Calculations on MgCdSi2P4 in I-4 with PBEsol yield a formation energy of -0.31 eV per atom.
Calculations on alpha-oxovanadium(IV) sulfate in P4/n, #85 with r2SCAN+U+rVV10 yield a volume of 11.0 Å³ per atom. When it is measured, the volume is 11.48 Å³/atom (diffraction).